Computed values

B2 cobalt monoaluminide (Pm-3m) | DFT (PBE) | spin contribution to the Co magnetic moment: 0.00 μB
Sr2Co2O5 (Ima2) | DFT (PBE) | spin contribution to the Co magnetic moment: 2.42 μB | spin contribution to the O magnetic moment: 0.33 μB; vs experiment: ordered moment 3.12 μB (for Co, give or take 0.13, the larger of two, on the octahedral site, at 10 K, by neutron diffraction, on a powder)